Simulation summary

| crystal | symmetry | system | theory | result | experiment |
|---|---|---|---|---|---|
| YHf$_{3}$Zr$_{2}$N$_{6}$ | C2/m | - | r²SCAN | calculated band gap in the presence of spin-orbit coupling 0.00 eV | - |
| TiSe$_{5}$ | Cmcm | under biaxial strain of +1.2% in the (010) plane | rev-vdW-DF2 | reflectance R at λ = 589 nm 43.26 %; refractive index at 589 nm 2.505; Im(ñ) at 589 nm 2.318; refractive index at 193 nm 1.176; Im(ñ) at 193 nm 1.273 | - |
| RaNi$_{2}$S$_{4}$ | P2$_{1}$/m | - | HSE06 | calculated smallest direct band-gap energy E$_{g}$,dir 2.18 eV; calculated band gap in the presence of spin-orbit coupling 2.01 eV; calculated SOC-corrected minimum direct gap 2.17 eV | - |
| C$_{20}$H$_{10}$Cl$_{2}$N$_{2}$O$_{2}$ (dichloroquinacridone) | P$\bar{1}$ | - | r2SCAN+rVV10 | K/μ 1.98; speed of longitudinal sound waves 4.27 km s⁻¹; transverse acoustic velocity 2.35 km s⁻¹; average elastic wave velocity v$_{m}$ 2.62 km s⁻¹; θ$_{Debye}$ 363 K; minimum lattice thermal conductivity 1.1 W/(m K) | - |
| Mg8Rh4BeB23 | Pm | - | r²SCAN | total magnetic moment per atom 0.00 μB per atom | - |
| Sb$_{3}$AsS$_{6}$ | Pmc2$_{1}$ | conduction-band electrons | HSE06 with spin–orbit coupling | 300 K Seebeck coefficient when doped to 1e+18 carriers per cubic centimeter -439 μV K⁻¹; 300 K Seebeck coefficient when doped to 1e+19 carriers per cubic centimeter -245 μV K⁻¹; 300 K Seebeck coefficient when doped to 1e+20 carriers per cubic centimeter -87 μV K⁻¹; 300 K Seebeck coefficient when doped to 1e+21 carriers per cubic centimeter -22 μV K⁻¹ | - |
| HoVO$_{4}$ (holmium orthovanadate) | I4$_{1}$/amd | - | PBE0 | isotropic shear modulus 56.2 GPa; orientation-averaged Young's modulus 149 GPa; ν (polycrystalline) 0.327; single-crystal elastic constant C11 258 GPa; single-crystal elastic constant C12 49.4 GPa; single-crystal elastic constant C13 91.0 GPa | C11 246.4 GPa |
| PbSe$_{2}$O$_{6}$ | P2$_{1}$/c | - | PBEsol+D3(BJ) | average volume per atom 15.5 Å³ per atom | - |
| ScHfAu$_{2}$Ga$_{2}$ | P$\bar{6}$m2 | (10$\bar{1}$2) facet, Au-terminated, with Au and ScHf beneath and, on the other side, Ga-terminated, with Ga and ScHf beneath | r²SCAN | mean specific surface energy 1.37 J/m2; mean direction-averaged surface stress (tensile positive) 1.5 N/m | - |
| SmCdGa | P-62m | - | r²SCAN | vibrational free energy at 50 K 20 meV per atom; vibrational free energy at 100 K 14 meV per atom; vibrational free energy at 200 K -12 meV per atom; vibrational free energy at 298 K -50 meV per atom; vibrational free energy at 600 K -210 meV per atom; vibrational free energy at 1000 K -483 meV per atom | - |
| VMn | Pm$\bar{3}$m | (111) facet, terminated by half a plane of Mn, with V beneath | r²SCAN | γ$_{surf}$ 2.46 J/m2 | - |
| Sc$_{2}$Pd$_{4}$GaAl | P4/mmm | - | r²SCAN | calculated band gap 0.00 eV | - |